tetragonal AsIn4N2P (I-4), +3% isotropic strain within the (001) plane by PBEsol => lowest ω_opt(Γ) (< 0 if imaginary) 70.20 cm^-1
rhombohedral AlGaI6Sn (R3) by HSE06+D3(BJ) => volume 38.3 Å³/atom
monoclinic magnesium ultraphosphate (MgP4O11) (P21/c) by r²SCAN => volume 13.0 Å³/atom; vs experiment: volume 12.92 Å³/atom (diffraction)
trigonal Bi2S6SnTl2 (P-31m) by r²SCAN+rVV10 => electron density-of-states effective mass 0.74 m₀, effective density of states for electrons at T = 300 K 1.6e+19 cm⁻³, E_CB2 − E_CB1 1.45 eV, hole effective mass m_h* 0.42 m₀, m_h* (DOS) 0.42 m₀, valence band effective density of states N_v at 300 K 6.8e+18 cm⁻³
Mo6Ni6C (Fd-3m) by r²SCAN => CIELAB lightness L* 84, colour coordinate b* 2, C* 4
monoclinic Ag4Au7Pd (P2/m) by r²SCAN => modulus of rigidity 28 GPa, Young's modulus E 79 GPa
monoclinic As2FeO8Sr (C2/m) by r²SCAN+U => hole eff. mass (11° from [10−1]) 1.9 m₀, hole effective mass along the b axis 4.2 m₀, hole eff. mass (8° from [101]) 35 m₀
monoclinic Ba8InMg2 (C2/m) by r²SCAN => (ρλ)_max (worst transport axis) 89.5 ×10⁻¹⁶ Ω m², transport spin polarization P_t 71 %
monoclinic As4Cs2Mg3Sn (Cm) by r²SCAN+rVV10 => B/G 1.60, longitudinal speed of sound 3.86 km/s, shear wave velocity 2.25 km/s, mean sound velocity v_m 2.50 km/s, θ_D 240 K, minimum lattice thermal conductivity 0.48 W/mK
orthorhombic InSbSe3 (Cmc21), free-standing 2D crystal, 1L nanosheet by HSE06+D3 => cleavage energy 0.21 J m⁻²
tetragonal BRh2RuY (P4/mmm) by r²SCAN => modulus of rigidity 110 GPa, Young's modulus E 278 GPa, Poisson ratio (ν) 0.27, mass density 9.28 g cm⁻³, bulk modulus 201 GPa, universal elastic anisotropy index 0.29
trigonal Al3As2InN2 (P3m1) by HSE12s => bulk modulus 108 GPa